Conduction electrons in SnTiGeO6 in P-31c was studied in HSE06 + spin-orbit coupling, where its absolute Seebeck coefficient S(T = 900 K) at doping level N = 1e+18 cm⁻³ equals -687 uV/K, its absolute Seebeck coefficient S(T = 900 K) at doping level N = 1e+19 cm⁻³ equals -489 uV/K, its absolute Seebeck coefficient S(T = 900 K) at doping level N = 1e+20 cm⁻³ equals -294 uV/K and its absolute Seebeck coefficient S(T = 900 K) at doping level N = 1e+21 cm⁻³ equals -123 uV/K.
dehydroxylated pyrophyllite (Al2Si4O11) in P-1 was studied in r2SCAN+rVV10, where its Al RMS displacement per axis at 0 K equals 0.044 angstrom, its Si RMS displacement per axis at 0 K equals 0.041 angstrom and its O RMS displacement per axis at 0 K equals 0.058 angstrom.
Within vdW-DF-cx, Ba on the La site (BaLa) (14-fold site) in Sn2RhLa in C2/m (1 out of 8) (remark: doubtful: it includes the strain energy of another functional's geometry) is found to have a ΔE_sub of 0.3 eV.
Cu2NiTa in Pmmn was studied in r2SCAN meta-GGA, where its volume-normalised absorption cross-section of a small spherical particle in water over 400–700 nm equals 12 μm²/μm³ and its volume-normalised absorption cross-section of a small spherical particle in water over 700–1350 nm equals 3.9 μm²/μm³.
CuAlCl4 in I-4 was studied in r2SCAN meta-GGA, where its calculated E_g^dir equals 3.295 eV. Measurements on CuAlCl4 (P-42c) find an optical gap of 4.3 eV (powder, diffuse reflectance edge).
C15H13Cl2NOS in P-1 was studied in r2SCAN+rVV10, where its m_h* at 18° from [1−11] equals 6.6 m0 and its m_h* at 22° from [10−1] equals 11 m0.
Within r2SCAN meta-GGA, SnPd2Ba2 in Fdd2 (remark: metallic, and in good metals electrons carry most of the heat) is found to have a bulk-to-shear modulus ratio of 2.66, a longitudinal sound velocity of 3.03 km/s, a sound velocity v_T (shear mode) of 1.51 km/s, a v_m of 1.70 km/s, a θ_Debye of 165 K and a minimum lattice thermal conductivity of 0.36 W m-1 K-1.
Ga2MnBr6Cl2 in C2/m was studied in r2SCAN+U+rVV10, where its occupation n_3d per Mn atom equals 5.2, its occupied Mn 3d band centre relative to the VBM equals -3.10 eV, its occupation n_4s per Ga atom equals 0.9, its occupied Ga 4s band centre relative to the VBM equals -7.58 eV, its occupation n_4p per Ga atom equals 1.6 and its occupation n_4p per Br atom equals 5.3.
Within r2SCAN + spin-orbit coupling, electrons in In2AlAs3 in I-4m2 is found to have an absolute Seebeck coefficient S(T = 900 K) at doping level N = 1e+18 cm⁻³ of -300 uV/K and an absolute Seebeck coefficient S(T = 900 K) at doping level N = 1e+19 cm⁻³ of -138 uV/K.
TiGdNaO4 in P4/nmm was studied in HSE06 hybrid DFT, where its calculated VBM–CBM gap equals 4.2 eV.
Al4Rh5Sc in P4/mmm was studied in r2SCAN meta-GGA, where its bulk modulus B_0 equals 198 GPa.
cubic ZrO2 (111) (distorted by relaxation) grown on Rh (111) was studied in r2SCAN+rVV10 (remark: this method missed its lab check), where its out-of-plane high-frequency dielectric constant of the film equals 5.18.
Ti13W4N19 in P-3m1 was studied in r2SCAN meta-GGA, where its ρ equals 7.45 g/cc, its cohesive energy (E_coh) equals 6.54 eV per atom and its electronic DOS g(E_F) equals 0.35 per eV per atom.
Holes in Ba5Au2O8 in I4/mmm was studied in r2SCAN + spin-orbit coupling, where its absolute Seebeck coefficient S(T = 600 K) at doping level N = 1e+18 cm⁻³ equals 724 uV/K, its absolute Seebeck coefficient S(T = 600 K) at doping level N = 1e+19 cm⁻³ equals 526 uV/K, its absolute Seebeck coefficient S(T = 600 K) at doping level N = 1e+20 cm⁻³ equals 330 uV/K and its absolute Seebeck coefficient S(T = 600 K) at doping level N = 1e+21 cm⁻³ equals 150 uV/K.
Pd6FeHf in P4/mmm was studied in TM, where its average DOS within approximately ±0.4 eV of the Fermi level equals 0.619 states/eV per atom, its near-E_F spin polarization equals -22.55 % and its maximum local spin moment equals 3.391 μB.
Within r2SCAN+U, VSnSbO6 in P-31c is found to have an EFG V_zz (Sn) of -0.56 ×10²¹ V/m², an electric field gradient asymmetry η at the tin nucleus of 0.05, an EFG V_zz (V) of 9.12 ×10²¹ V/m², an electric field gradient asymmetry η at the vanadium nucleus of 0.01, an abs(C_Q) for V of 11.5 MHz and a highest pure quadrupole resonance frequency of vanadium of 2.46 MHz.